Simulation summary

Within B3LYP, tetragonal barium molybdate(VI) (remark: of the electrons alone, at long wavelengths) is found to have an index of refraction of 1.78 and a birefringence Δn of 0.0111.
Within r2SCAN meta-GGA, LaTc3O12 [R3c] is found to have a Tc–O nearest-neighbor distance of 1.68 Å and a La–O nearest-neighbor distance of 2.44 Å.
Within r2SCAN+D3(BJ), Ti₂Pt₂S₃Se₅ [Pm, No. 6] (+1.5% uniaxial strain along [001]) (remark: without LO-TO splitting) is found to have a top zone-centre optical mode of 343 cm-1.
BiS₂ (bismuth disulfide) [C2/m, No. 12] was studied in r2SCAN+rVV10, where its convex hull distance ΔE_hull equals 48 meV atom⁻¹, its E_coh per atom equals 3.23 eV/atom, its theoretical density equals 5.68 g cm⁻³ and its heat of formation with spin-orbit effects included equals -0.225 eV/atom.
Within r2SCAN meta-GGA, CaCoAs [P4/nmm, No. 129] is found to have a Co 3d orbital occupancy per atom of 7.9, a mean energy of the filled cobalt 3d states measured from the valence band edge of -2.04 eV, an As 4s orbital occupancy per atom of 1.7, a mean energy of the filled arsenic 4s states measured from the valence band edge of -11.50 eV, an As 4p orbital occupancy per atom of 4.5 and a mean energy of the filled arsenic 4p states measured from the valence band edge of -3.55 eV.
Within r2SCAN meta-GGA, Sr₃PtAu [Cmmm, No. 65] is found to have a density of states at the Fermi level with spin-orbit coupling of 0.41 per eV per atom.
Sr₅LaZn₆ [Cmmm, No. 65] was studied in r2SCAN meta-GGA, where its imaginary part of the dielectric constant due to interband transitions at 3 eV equals 5.9 and its imaginary part of the dielectric constant due to interband transitions at 5 eV equals 4.4.
Within HSE06 hybrid DFT, Sc₂SnO₅ [C2/c, No. 15] is found to have a theoretical direct band gap of 4.23 eV.
Pnma PdGe(101) on Fm-3m InTe(100) was studied in r2SCAN+rVV10, where its work per unit area to separate the interface into two free surfaces equals 1.20 J/m^2, its smallest cross-interface atomic separation equals 2.75 Å and its ΔΦ (PdGe relative to InTe) equals 0.24 eV.
Nb₂RhCu [P4/mmm, No. 123] was studied in r2SCAN meta-GGA, where its mean atomic volume equals 15.2 Å³/atom.
K2CuMn2(SH)S3 [Pmc21] was studied in a study of an altermagnet's splitting in HSE06 (with r2SCAN's k-mesh correction) (remark: from a coarse k-mesh), where its HSE06-calculated average altermagnetic (AM) splitting of opposite-spin bands equals 0.075 eV.
Within r2SCAN meta-GGA, Pt₄Ag₃ [Cm, No. 8] is found to have an imaginary part of the dielectric constant due to interband transitions at 0.5 eV of 109, an imaginary part of the dielectric constant due to interband transitions at 0.75 eV of 88, an imaginary part of the dielectric constant due to interband transitions at 1 eV of 73, an imaginary part of the dielectric constant due to interband transitions at 1.25 eV of 51, an imaginary part of the dielectric constant due to interband transitions at 1.5 eV of 36 and an imaginary part of the dielectric constant due to interband transitions at 2 eV of 23.
perovskite LiEuH₃ was studied in r2SCAN meta-GGA, where its ΔHf equals -0.60 eV/atom.
TiCrMo₂C₂N₂ [P3̄m1, No. 164] was studied in MACE-MPA-0 (machine-learned potential), where its mean atomic volume equals 9.7 Å³/atom.
Si on Al's site in AuAlTe2 [Ibam] was studied in r2SCAN+rVV10 with HSE06 band edges, where its (0/+) level relative to the valence band maximum equals 1.18 eV and its (0/+) level's depth below the conduction band minimum equals 0.23 eV.
ErTaO4 [C2/c] (at 300 K) was studied in r2SCAN meta-GGA, where its a-axis lattice thermal conductivity of a single 100 nm grain equals 5.2 W m-1 K-1, its intragrain lattice thermal conductivity along b for a grain size of 100 nm equals 3.1 W m-1 K-1 and its lattice contribution to the thermal conductivity along c within one grain of size 100 nm equals 5.0 W m-1 K-1.
A selenium self-interstitial in Ra₂SrSe₃ [P3̄m1, No. 164] (in the growth that favours it most) was studied in r2SCAN+rVV10 with HSE06 band edges (remark: further charges may be stable), where its formation energy at the VBM for charge state +2 equals 0.30 eV, its formation energy at the VBM for charge state +1 equals 0.90 eV, its formation energy at the VBM for charge state 0 equals 1.40 eV, its formation energy at the VBM for charge state -1 equals 4.17 eV and its formation energy at the VBM for charge state -2 equals 6.60 eV.
Co2NiAl [P4/mmm] (-2% uniaxial strain along [110]) was studied in r2SCAN meta-GGA, where its strain averaged over the two transverse directions equals 0.424 %.
Zr₂Ir₃Al₉ [Cmcm, No. 63] was studied in r2SCAN meta-GGA, where its imaginary part of the dielectric constant due to interband transitions at 3 eV equals 20 and its imaginary part of the dielectric constant due to interband transitions at 5 eV equals 11.
Within r2SCAN meta-GGA, ScAuAl₂ [Cmcm, No. 63] is found to have a Sc 3d partial density of states at the Fermi level per eV per Sc atom of 1.04, an Au 5d partial density of states at the Fermi level per eV per Au atom of 0.084 and an Al 3p partial density of states at the Fermi level per eV per Al atom of 0.24.
Hf₆AuSb₂ [P6̄2m, No. 189] was studied in r2SCAN meta-GGA, where its plasma frequency equals 3.19 eV, its √⟨v_F²⟩ equals 3.86 ×10⁵ m/s, its ρ0λ product equals 19.2 ×10⁻¹⁶ Ω m², its smallest principal plasma frequency equals 1.54 eV, its maximum plasma frequency equals 5.07 eV and its product of resistivity and electron mean free path along the most favourable axis equals 7.73 ×10⁻¹⁶ Ω m².
K₃Nb₃O₆(BO₃)₂ [P6̄2m, No. 189] was studied in r2SCAN meta-GGA, where its mean atomic volume equals 13.2 Å³/atom. In experiments on it, the volume is 13.29 Å³/atom (diffraction).
Within r2SCAN meta-GGA, MnFeCoNi₅ [P4/mmm, No. 123] (remark: doubtful: it includes the strain energy of another functional's geometry) is found to have a ΔHf of -0.15 eV/atom.
Within r2SCAN meta-GGA, Zr₃InN [C2/m, No. 12] is found to have a ΔHf of -0.99 eV/atom.
Within r2SCAN with HSE06 band edges, a promethium-on-copper substitution in cuprite dicopper oxide (in the growth that favours it most) (remark: further charges may be stable) is found to have a formation energy with the Fermi level at midgap of 3.55 eV.
Sr₂CaO₃ [P3̄m1, No. 164] was studied in r2SCAN meta-GGA (remark: without LO-TO splitting), where its top zone-centre optical mode equals 477 cm-1.
Within r2SCAN meta-GGA, CaYCu₂Si₄ [Amm2, No. 38] is found to have an average interband dielectric loss factor ε″ over the 800–2500 nm band of 29.
Within r2SCAN+rVV10, BaCeCuSeS2 [Cmcm] is found to have a density of states effective mass for electrons of 0.83 m_e, a CB effective density of states at 300 K of 1.9e+19 per cm³, an energy distance to the next-lowest conduction band with the same spin orientation of 0.31 eV, a mh* (DOS) of 32 m_e, an effective density of states for holes at T = 300 K of 4.5e+21 per cm³ and an energy separation to the next valence band of the same spin of 0.00 eV.
CuAg₂C₃N₃Se₂S [Cm, No. 8] was studied in DFT-LDA, where its ΔHf equals 0.30 eV/atom.
Within DFT (PBEsol), V₆Ge₂P [P6̄2m, No. 189] is found to have a lowest optical phonon frequency at Γ (imaginary shown as negative) of 111.8 cm-1.
Within r2SCAN meta-GGA, La₅PtZn₄ [P4/mmm, No. 123] is found to have a La 5d partial density of states at the Fermi level per eV per La atom of 1.07, a La 4f partial density of states at the Fermi level per eV per La atom of 0.13, a Pt 5d partial density of states at the Fermi level per eV per Pt atom of 0.20 and a Zn 3d partial density of states at the Fermi level per eV per Zn atom of 0.015.
Within r2SCAN+rVV10, Tl₃Ca₂USe₆ [C2/m, No. 12] is found to have an rms vibrational amplitude of thallium along a single axis at T = 298 K of 0.155 Å, an rms vibrational amplitude of calcium along a single axis at T = 298 K of 0.113 Å, an rms vibrational amplitude of uranium along a single axis at T = 298 K of 0.089 Å and an rms vibrational amplitude of selenium along a single axis at T = 298 K of 0.110 Å.